Task: estimate the WC result for fluorite-type PtIn2.
Answer: volume 22 Å³/atom
Experimentally, PtIn2 (Fm-3m) has a volume of 21.37 Å³/atom (diffraction).